Computed values

rhombohedral Ca2CuFeO6 in R-3 was studied in r2SCAN+U, where its cell volume per atom equals 11 A^3/atom.
cubic NbRuTa2 in Fm-3m was studied in r²SCAN, where its cell volume per atom equals 17 A^3/atom.
AgAlSi in P4/nmm was studied in PBE+D3(BJ), where its cell volume per atom equals 17 A^3/atom.
Within GGA-PBE, triclinic Gd3S5 in P1 is found to have a cell volume per atom of 22 A^3/atom.
Within r²SCAN, cubic CuLiO2 in Fd-3m is found to have a cell volume per atom of 9 A^3/atom.
hexagonal CdTe (under 1.5 GPa) was studied in PET-MAD-S 1.6 (machine-learned potential), where its cell volume per atom equals 34 A^3/atom. When CdTe (F-43m) at ambient pressure is measured, the volume is 34.01 Å³/atom (diffraction).
Within r2SCAN+U, monoclinic Ag3F14V2 in C2/m is found to have a cell volume per atom of 16 A^3/atom.
WC-type NV was studied in LDA, where its cell volume per atom equals 8 A^3/atom. In experiments on NV (Fm-3m), the volume is 8.82 Å³/atom (293 K, diffraction).
cubic Ga3RuTm in Pm-3m was studied in r²SCAN, where its cell volume per atom equals 17 A^3/atom. In the lab, it shows a volume of 17.09 Å³/atom (diffraction).
Within GGA-PBEsol, cubic BiLi3 is found to have a cell volume per atom of 18 A^3/atom.
Within r²SCAN, tetragonal FeO2Sr in P4/mmm is found to have a cell volume per atom of 14 A^3/atom. In experiments on it, the volume is 13.84 Å³/atom (diffraction).
β-FeP4 in C2/c was studied in GGA-PBE, where its cell volume per atom equals 15 A^3/atom. In experiments on it, the volume is 14.55 Å³/atom (diffraction).
orthorhombic F2GeO in Cmc21 was studied in r2SCAN+rVV10, where its cell volume per atom equals 11 A^3/atom.
triclinic NbSbTe3Zr11 in P1 was studied in r²SCAN, where its cell volume per atom equals 23 A^3/atom.
monoclinic AgRhS2 in P21/m was studied in r²SCAN, where its cell volume per atom equals 19 A^3/atom.
Within r2SCAN+rVV10, rhombohedral HfO3Pb in R3c is found to have a cell volume per atom of 14 A^3/atom. Experiment gives HfO3Pb (Pbam) a volume of 13.97 Å³/atom (diffraction).